Computed values

[r²SCAN] Al2MoV5 [P-4m2]: elastic constant C11 = 301 GPa, elastic constant C12 = 116 GPa, elastic constant C13 = 115 GPa, elastic constant C33 = 313 GPa, elastic constant C44 = 41.0 GPa, elastic constant C66 = 55.2 GPa
[r2SCAN+rVV10] InN2H6F3 [C2/m]: nearest-neighbour N–H distance = 1.02 angstrom, nearest-neighbour H–F distance = 1.83 angstrom, nearest-neighbour In–F distance = 2.07 angstrom
[r²SCAN] SnPd14Mg [P4/mmm]: shear modulus = 47 GPa, Young's modulus = 128 GPa
[r²SCAN] perovskite CrTlO3, (0 1 0) surface plane (remark: may be polar): surface energy γ = 1.0 J/m²
[r2SCAN + SOC] ZnCaP [C2/m]: valence-band spin splitting = 0.00 meV, valence-band spin-splitting constant = 0.00 eV Å, energy separation of the spin-split conduction bands = 0.00 meV, k-linear conduction-band spin-splitting coefficient = 0.00 eV Å
[r2SCAN+rVV10 shifted to the HSE06 gap] C12H14N2O4S [Pc]: direct absorption onset at α = 1 μm⁻¹ = 3.95 eV, calculated offset of the absorption onset above the band gap = 0.17 eV, direct absorption onset at α = 10 μm⁻¹ = 3.95 eV, optical absorption coefficient for vertical transitions at a wavelength of 589 nm = 0.00 per μm, theoretical maximum power conversion efficiency of a 0.5 μm thick solar cell from direct absorption = 0.0 %
[HSE] CsHHfF6 [P1]: electron band mass = 0.61 m0
[r²SCAN] ZnMgBa3 [Cmcm]: elastic constant C44 = 9.5 GPa, elastic constant C55 = 8.7 GPa, elastic constant C66 = 9.5 GPa
[r2SCAN+rVV10] RbPb2F5 [I4/mcm], (102) surface: surface energy γ = 0.3 J/m²
[r2SCAN+U] cobalt sulphate [I-4]: abs(CQ) for S = 0.603 MHz, highest pure quadrupole resonance frequency of sulfur = 0.301 MHz, Vzz(O) = 14.0 ×10²¹ V/m², η of the EFG at O = 0.20, abs(CQ) for O = 8.66 MHz, highest pure quadrupole resonance frequency of oxygen = 2.58 MHz
[HSE06 + SOC] Au7P10I [P-31m], holes: 900 K Seebeck coefficient when doped to 1e+18 carriers per cubic centimeter = 126 μV K⁻¹, 900 K Seebeck coefficient when doped to 1e+19 carriers per cubic centimeter = 486 μV K⁻¹, 900 K Seebeck coefficient when doped to 1e+20 carriers per cubic centimeter = 305 μV K⁻¹, 900 K Seebeck coefficient when doped to 1e+21 carriers per cubic centimeter = 108 μV K⁻¹
[r²SCAN] yttrium dicarbide [C2/m]: elastic constant C44 = 14.0 GPa, elastic constant C55 = 69.5 GPa, elastic constant C66 = 82.7 GPa, elastic constant C15 = -32.8 GPa, elastic constant C25 = -15.0 GPa, elastic constant C35 = 56.3 GPa
[r²SCAN] Sc2GeAs [Cmcm]: (1/ρ)(dρ/dT) at 300 K = 0.37 % per K, resistivity ρ at T = 77 K = 4.6 micro-ohm cm, 300 K resistivity of a 8 nm line along the most conductive of the three axes = 38 micro-ohm cm, current-weighted carrier mean free path ℓ (300 K) = 9.7 nm, transport relaxation time τtr (Drude model, 300 K) = 17 fs, electronic thermal conductivity κe at 300 K estimated using the Wiedemann-Franz law = 21 W/m·K
[r²SCAN] Pt4Ni2Co3 [C2/m]: plasma frequency = 5.01 eV, RMS Fermi velocity = 4.38 ×10⁵ m/s, resistivity–mean free path product (ρλ) = 11.6 ×10⁻¹⁶ Ω m², minimum plasma frequency = 4.78 eV, Drude plasma energy (maximum over directions) = 5.28 eV, ρλ along the most favorable axis = 11.0 ×10⁻¹⁶ Ω m²
[r²SCAN] Au3Ba6P [P21/c]: N(EF) = 0.64 per eV per atom
[r2SCAN+rVV10] InBi2Te4 [R-3m]: elastic constant C11 = 54.7 GPa, elastic constant C12 = 28.5 GPa, elastic constant C13 = 22.6 GPa, elastic constant C33 = 45.1 GPa, elastic constant C44 = 12.6 GPa, elastic constant C14 = -2.0 GPa
[HSE] CrO3 [Ama2], (100) surface, ending in half a plane of CrO2 over O, from the bulk band edges: surface electron affinity (EA) = 6.2 eV
[r2SCAN+rVV10] amorphous Se52Te40Ge8 (remark: a learned potential made the glass; this method failed its lab check; its conductivities tend to be low): Allen-Feldman thermal conductivity at 300 K = 0.133 W/m·K, α(300 K) = 0.110 mm²/s
[r²SCAN] NbSi [Pnma]: plasma frequency = 4.89 eV, RMS Fermi velocity = 5.06 ×10⁵ m/s, resistivity–mean free path product (ρλ) = 11.2 ×10⁻¹⁶ Ω m², minimum plasma frequency = 4.19 eV, Drude plasma energy (maximum over directions) = 5.84 eV, ρλ along the most favorable axis = 7.58 ×10⁻¹⁶ Ω m²
[r²SCAN] CuNi4Y2P3 [P-4m2]: hyperbolic bandwidth = 0.00 eV, average interband ε₂ between 800 and 2500 nm = 32
[r²SCAN] NiBa2As2 [P21/c]: calculated bandgap = 0.0 eV
[r²SCAN] CoZr4Ge [P4/mcc]: volume magnetization μ0M = 0.005 T, P(EF) = -4 %
[HSE06 + SOC] In0.0625Al0.875Ga0.0625As/In0.3125Al0.6875As0.125P0.875 on GaAs(110): conduction band offset of In0.3125Al0.6875As0.125P0.875 with respect to In0.0625Al0.875Ga0.0625As = -0.085 eV, valence band offset of In0.0625Al0.875Ga0.0625As with respect to In0.3125Al0.6875As0.125P0.875 = 0.317 eV, calculated energy gap of In0.0625Al0.875Ga0.0625As = 1.888 eV, calculated energy gap of In0.3125Al0.6875As0.125P0.875 = 2.120 eV
[r²SCAN] ZnCe2BaS5 [I4/mcm]: Ce local moment = 0.98 μ_B
[r2SCAN+rVV10] C9H24Ga2N2 [P2/c]: shear modulus = 6.1 GPa, Young's modulus = 15.2 GPa, Poisson's ratio = 0.25, density = 1.60 g/cm^3, incompressibility K = 10.0 GPa, elastic anisotropy (universal index) = 0.29
[r²SCAN] orthorhombic rhodium monogermanide: total e–ph coupling constant = 0.63, Σλ_ν/λ for the three lowest phonon branches (ν = 1–3) = 53 %, Tc = 2.1 K, Tc (anisotropic) = 2.6 K, superconducting transition temperature from the McMillan formula = 2.5 K, superconducting transition temperature from the Allen–Dynes formula = 2.6 K [experimental value: superconducting temperature = 0.96 K]
[DD-RSH-CAM] Mg2TeS [P3m1], point defect V_Te (remark: further charges may be stable): (2+/+) level relative to the valence band maximum = 1.34 eV, (2+/+) level's depth below the conduction band minimum = 1.75 eV, (+/0) level relative to the valence band maximum = 1.38 eV, (+/0) level's depth below the conduction band minimum = 1.71 eV
[GGA-PBEsol] Al8LaCa3 [R3m], point defect V_Al⁰ (site 4 of 4), simulation box of 48 atoms: density of states within about 0.4 eV of the Fermi energy = 0.532 states/eV per atom
[r2SCAN+rVV10] C12H17NOZn [P-1]: DOS effective mass md* of the conduction band = 4.8 m0, Nc at 300 K = 2.6e+20 cm^-3, ΔE to next CB = 0.18 eV, hole effective mass mp* = 9.5 m0, hole density-of-states effective mass = 9.8 m0, VB effective density of states at 300 K = 7.7e+20 cm^-3
[r2SCAN+rVV10] PuBr2Cl2 [Cmmm]: abs(CQ) for Cl = 8.22 MHz, highest pure quadrupole resonance frequency of chlorine = 4.58 MHz
[r²SCAN] Ba2AuCd5 [Amm2]: enthalpy of formation = -0.4 eV per atom
[r2SCAN+rVV10] InBa2AsS5 [Cmc21]: effective mass of electrons along the crystallographic a axis = 0.31 m0, electron effective mass along [010] = 5.0 m0, electron mass parallel to the c-axis = 5.0 m0